## NiHfGe$_{2}$ [Pmn2$_{1}$, orthorhombic], +1.5% biaxial strain in the (100) plane
WC results
density of states within about 0.2 eV of the Fermi level: 0.420 states/eV per atom

## VNbI$_{6}$ [P$\bar{3}$1m, trigonal]
LDA results
density of states within about 0.2 eV of the Fermi level: 0.794 states/eV per atom
spin polarisation near the Fermi level: 71.17 %
largest spin moment on one atom: 2.030 μB

## CuRhHfSi$_{2}$ [I$\bar{4}$m2, tetragonal]
rev-vdW-DF2 results
density of states within about 0.2 eV of the Fermi level: 0.433 states/eV per atom

## Si3Ge6C [R3m]
r2SCAN results
density of states within about 0.2 eV of the Fermi level: 0.059 states/eV per atom

## Sc$_{2}$N [P6$_{3}$mc, hexagonal]
PBEsol results
density of states within about 0.2 eV of the Fermi level: 0.815 states/eV per atom
shear modulus (Hill average): 55.24 GPa
Young's modulus (Hill average): 141.0 GPa
elastic constant C11: 238.7 GPa
elastic constant C12: 69.91 GPa
elastic constant C13: 36.09 GPa

## Au$_{8}$Pd [I4/mmm, tetragonal]
SG4 results
density of states within about 0.2 eV of the Fermi level: 0.290 states/eV per atom

## ScTa5 [P-62m], at 1 GPa
LDA results
density of states within about 0.2 eV of the Fermi level: 1.268 states/eV per atom

## Cu$_{3}$Rh$_{2}$Mo$_{3}$ [R32, rhombohedral]
r2SCAN results
density of states within about 0.2 eV of the Fermi level: 0.735 states/eV per atom
shear modulus (Hill average): 78.82 GPa
Young's modulus (Hill average): 211.1 GPa
elastic constant C11: 338.0 GPa
elastic constant C12: 150.6 GPa
elastic constant C13: 167.2 GPa

## PbVO$_{2}$ [R$\bar{3}$m, rhombohedral], +1% uniaxial strain along [1-100]
MS-B86bl results
density of states within about 0.2 eV of the Fermi level: 0.523 states/eV per atom
mean Fermi velocity: 3.170 10⁵ m/s
spin polarisation near the Fermi level: 85.71 %
largest spin moment on one atom: 1.740 μB

## Al$_{3}$CoRu$_{2}$ [P4/mmm, tetragonal]
LDA results
density of states within about 0.2 eV of the Fermi level: 0.677 states/eV per atom

## Sr4ZnIn [P4/mmm], +1.2% uniaxial strain along [001]
r²SCAN+SOC results
density of states within about 0.2 eV of the Fermi level: 0.779 states/eV per atom
energy relative to the unstrained cell: 0.555 meV/atom
uniaxial stress, positive in tension: 0.300 GPa

## Ge$_{2}$Te [Cmcm, orthorhombic]
r²SCAN+rVV10 results
density of states within about 0.2 eV of the Fermi level: 0.110 states/eV per atom

## LaNi3Ag2 [Cmmm], on the lattice of LaNi3Cu2
r2SCAN results
density of states within about 0.2 eV of the Fermi level: 0.498 states/eV per atom
Drude plasma energy (mean over directions): 3.912 eV
resistivity times mean free path, ρλ (mean over directions): 14.46 10⁻¹⁶ Ω m²

## Al$_{3}$Ni$_{2}$Ta [P4/mmm, tetragonal]
HSE06 results
density of states within about 0.2 eV of the Fermi level: 0.277 states/eV per atom

## LaZnGa3 [P21/m], (001) surface, 22.8 Å film
HSE06 results
density of states within about 0.2 eV of the Fermi level: 0.263 states/eV per atom

## tetragonal rutile vanadium dioxide, +3% shear strain between [001] and [100]
PBEsol results
density of states within about 0.2 eV of the Fermi level: 0.510 states/eV per atom
spin polarisation near the Fermi level: 82.48 %
largest spin moment on one atom: 1.015 μB
energy relative to the unstrained cell: 3.648 meV/atom
shear stress: 4.002 GPa

## Zr$_{3}$HfC$_{2}$N$_{2}$ [Cmmm, orthorhombic]
HSE06 results
density of states within about 0.2 eV of the Fermi level: 0.227 states/eV per atom

## Al$_{4}$YMg, (100) slab, about 9 Å thick ({11-20} on the underlying hexagonal axes), with Cd for the outermost Mg
BLYP results
density of states within about 0.2 eV of the Fermi level: 0.477 states/eV per atom

## InRu$_{2}$Pa [Fm$\bar{3}$m, cubic], +1.6% biaxial strain in the (001) plane
rVV10 results
remark: doubtful: the average over energy may be far from the value at the Fermi level itself, and can even change the other way
density of states within about 0.2 eV of the Fermi level: 0.871 states/eV per atom
mean Fermi velocity: 1.645 10⁵ m/s

## Zn$_{2}$WTi$_{3}$ [P4/mmm, tetragonal], on the lattice of Ti3WAl2
BLYP results
density of states within about 0.2 eV of the Fermi level: 0.898 states/eV per atom

## V$_{2}$Se$_{3}$Te [R3m, rhombohedral]
rVV10 results
density of states within about 0.2 eV of the Fermi level: 0.401 states/eV per atom
spin polarisation near the Fermi level: -63.15 %
largest spin moment on one atom: 0.950 μB

## GeSb2Se2Te2 [R-3m]
PBEsol results
density of states within about 0.2 eV of the Fermi level: 0.116 states/eV per atom
shear modulus (Hill average): 33.78 GPa
Young's modulus (Hill average): 84.52 GPa
elastic constant C11: 97.39 GPa
elastic constant C12: 21.66 GPa
elastic constant C13: 46.83 GPa

## CrNb$_{3}$ [Immm, orthorhombic]
HISS results
density of states within about 0.2 eV of the Fermi level: 0.691 states/eV per atom
mean Fermi velocity: 4.471 10⁵ m/s

## gamma-Ni$_{3}$Mo, +2.4% biaxial strain in the (010) plane
r2SCAN results
density of states within about 0.2 eV of the Fermi level: 0.672 states/eV per atom
energy relative to the unstrained cell: 18.50 meV/atom
mean in-plane stress, positive in tension: 10.50 GPa

## NiSc$_{2}$Mg [P4/mmm, tetragonal]
r2SCAN results
density of states within about 0.2 eV of the Fermi level: 0.725 states/eV per atom
mean Fermi velocity: 4.312 10⁵ m/s

## Pb$_{2}$Pd [I4/mcm, tetragonal]
PBEsol results
density of states within about 0.2 eV of the Fermi level: 0.489 states/eV per atom

## CoAg$_{2}$Ba$_{2}$O$_{2}$Se$_{2}$ [I4/mmm, tetragonal]
mBEEF results
density of states within about 0.2 eV of the Fermi level: 0.233 states/eV per atom
spin polarisation near the Fermi level: -78.59 %
largest spin moment on one atom: 2.434 μB
experiment: ordered moment = 3.97 μB (for Co, 5 K, powder neutron diffraction)

## VZr$_{2}$B$_{4}$ [Immm, orthorhombic], -2.4% biaxial strain in the (001) plane
r2SCAN results
density of states within about 0.2 eV of the Fermi level: 0.390 states/eV per atom
energy relative to the unstrained cell: 15.41 meV/atom
mean in-plane stress, positive in tension: -9.421 GPa

## Pd4Cu3 [R3]
PBEsol results
density of states within about 0.2 eV of the Fermi level: 0.863 states/eV per atom
shear modulus (Hill average): 56.10 GPa
Young's modulus (Hill average): 153.0 GPa
elastic constant C11: 283.9 GPa
elastic constant C12: 146.4 GPa
elastic constant C13: 132.2 GPa

## Mo$_{2}$SiGe$_{3}$ [C2, monoclinic]
vdW-DF3-opt2 results
density of states within about 0.2 eV of the Fermi level: 0.247 states/eV per atom

## AlLi$_{7}$ [P$\bar{1}$, triclinic]
HSE06 results
density of states within about 0.2 eV of the Fermi level: 0.291 states/eV per atom

## CuAgC$_{2}$ [C2/m, monoclinic]
r2SCAN results
density of states within about 0.2 eV of the Fermi level: 0.351 states/eV per atom
mean Fermi velocity: 6.099 10⁵ m/s
shear modulus (Hill average): 35.38 GPa
Young's modulus (Hill average): 98.20 GPa
Drude plasma energy (mean over directions): 5.902 eV
resistivity times mean free path, ρλ (mean over directions): 9.535 10⁻¹⁶ Ω m²